First-principles data

HISS predicts that ordered Mg₀.₅Zn₀.₅Pt₃ (#225) has a theoretical band gap of 0.00 eV.
r²SCAN predicts that ordered Ga₀.₅Al₀.₅N (#123) (-3% uniaxial strain along [100]) (remark: without LO-TO splitting) has a top optical phonon of 658 cm-1.
r²SCAN predicts that Ho₆NiSe₅ (#12) has an energy of formation of -1.80 eV/atom.
r²SCAN gives LuCrPoO₆ (#163) a hole mass (in the ab plane) of 2.2 m_e and a hole mass (along c) of 6.6 m_e.
r2SCAN+rVV10 predicts that Ca₁₂Bi₄PN₃ (#229) has a field gradient Vzz (Bi) of -8.96 ×10²¹ V/m², a field gradient's asymmetry (Bi) of 0.00, a quadrupole coupling size (Bi) of 91.5 MHz, a highest NQR line (Bi) of 15.2 MHz, a field gradient Vzz (P) of 0.00 ×10²¹ V/m² and a field gradient Vzz (N) of -1.73 ×10²¹ V/m².
r²SCAN gives the (0 1 0) HgGeSe surface (#11) (4.0 Å film) a surface electron affinity of 4.03 eV.
HSE gives conduction-band electrons in LiNdGe (#189) a Seebeck coefficient at 300 K (doping 1e+19 per cm³) of -80 μV/K and a Seebeck coefficient at 300 K (doping 1e+20 per cm³) of -40 μV/K.
MACE-MPA-0 (machine-learned potential) gives ZrAu₃ (#59) (-3% biaxial strain in the (010) plane) an energy relative to the unstrained cell of 14.68 meV/atom and a mean in-plane stress, positive in tension of -3.689 GPa.
r²SCAN predicts that TiMoIr₆ (#187) has an interband ε2 (3 eV) of 36 and an interband ε2 (5 eV) of 12.
r2SCAN with HSE06 band edges predicts that interstitial Zn (Znᵢ) in ZnO (#186) (in the growth that favours it most) (remark: further charges may be stable) has a formation energy with Fermi level at valence band top (charge 0) of 3.09 eV.
HSE predicts that NaSrTlSn (#216) has a theoretical least direct gap of 0.55 eV and a theoretical band gap with spin-orbit coupling of 0.00 eV.
r2SCAN+rVV10 gives CuZn2SnSe4 (I-42m) a permittivity at 633 nm (ε1) of 5.6 and a permittivity at 633 nm (ε2) of 5.4.
r2SCAN+rVV10 gives AgCrP2S6 (P2/c) an electron mass within layers of 5.0 m_e, an electron density of states mass of 6.2 m_e, an effective density of conduction states at 300 K of 3.8e+20 per cm³, a distance to the next conduction band of its spin of 0.00 eV, a hole mass of 2.0 m_e and a hole mass within layers of 2.0 m_e.
r²SCAN gives In₂GaAl₃As₆ (#156) a lowest optical phonon at the zone centre (negative if imaginary) of 34.72 cm⁻¹, a mean lattice thermal conductivity at 300 K of 20.51 W/(m K), a lattice thermal conductivity across the c axis at 300 K of 25.71 W/(m K) and a mean lattice thermal conductivity at 300 K with a single isotope of each element of 20.58 W/(m K).
r²SCAN gives Zr4PSe5 (C2/m) a nearest neighbours (Zr–P) of 2.57 Å and a nearest neighbours (Zr–Se) of 2.67 Å.
r²SCAN predicts that BaZn₂Sn₂ (#129) has a phonon-limited resistivity at 300 K of 21.0 μΩ cm.
Measurements on MgPd2Sb (Fm-3m) find a = 6.452 Å (full Heusler (MnCu2Al type), 300 K, powder XRD). r²SCAN gives Heusler MgPd₂Sb a lattice constant a of 6.489 Å, a density of 8.725 g/cm³, a mean distance to the nearest neighbour of 2.810 Å and a shortest distance between two atoms of 2.810 Å.
r2SCAN+rVV10 predicts that In₄SbSe₃ (#139) has a band centre from the Fermi level (filled shells, Sb 5p) of -3.25 eV, an electrons per atom (filled shells, Se 4p) of 4.5 and a band centre from the Fermi level (filled shells, Se 4p) of -3.65 eV.
r2SCAN+rVV10 gives ordered BaSe₀.₅S₀.₅ (#166) (at 600 K) a frequency below which heat is carried in 100 nm grains (50%) of 57 cm-1 and a frequency below which heat is carried in 100 nm grains (90%) of 96 cm-1.
r²SCAN gives BaCu(SeO₃)₂ (#31) a net moment of 0.10 μB/atom.
r2SCAN+U gives LaNiO₂(O₂) (#2) (at 300 K) a frequency below which heat is carried (50%) of 70 cm-1 and a frequency below which heat is carried (90%) of 205 cm-1.
AFQMC on cohesion (against r2SCAN) gives B4C (Cm) a correction by AFQMC to the cohesive energy of -0.17 eV per atom.
r2SCAN+rVV10 predicts that bcc Mo(110) on SiC(110) [F4̄3m] (remark: this method failed a lab check: work of separation) has a work of separation of 4.68 J/m².
r²SCAN gives RuGa₃ (#136) a hole mass (in the ab plane) of 0.38 m_e and a hole mass (along c) of 0.27 m_e.
r2SCAN+rVV10 predicts that NaFeS2 (C2/m) has an energy of formation of -0.88 eV/atom.
r2SCAN+DMFT at 600 K with a fixed double counting predicts that CaY₂CrFe₂C₆ (#38) (double counting: fixed, bands: r2scan, kelvin: 600) has a magnetic ions' share of the states at the poorer edge of the gap by DMFT, taken as 0 if there is no gap or a wide band sets it of 0.00 %.
GGA-PBEsol gives TaFeCoSi (F-43m) a volume of 12.2 Å³/atom.
r²SCAN predicts that LiRuO₄ (#63) has a mean Bader basin volume (Li) of 3.1 Å³, a mean Bader basin volume (Ru) of 11.5 Å³ and a mean Bader basin volume (O) of 15.4 Å³.
r2SCAN+U predicts that Co₃Cr(PO₄)₄ (#6) has a mean Bader basin volume (Co) of 7.9 Å³, a mean Bader basin volume (Cr) of 8.0 Å³, a mean Bader basin volume (P) of 2.7 Å³ and a mean Bader basin volume (O) of 13.9 Å³.
r²SCAN gives Y₂AlS (#63) a colour CIELAB (L*) of 73, a colour CIELAB (a*) of 0.00, a colour CIELAB (b*) of 12 and a colour CIELAB (C*) of 12.
r²SCAN gives the (1 0 0) RbZnInAs₂ surface (#12) (6.7 Å film) a surface ionization energy of 3.61 eV.
r2SCAN with HSE06 band edges gives O at the F position (OF) in Ba(PF₆)F (#2) (site 2i at 0.4 0.69 0.25) a zero phonon line (electron capture at charge 0) of 5.69 eV, a mean phonon energy (electron capture at charge 0) of 70 meV, an emission peak if radiative (electron capture at charge 0) of 3.34 eV and an emission width at 300 K (electron capture at charge 0) of 1.02 eV.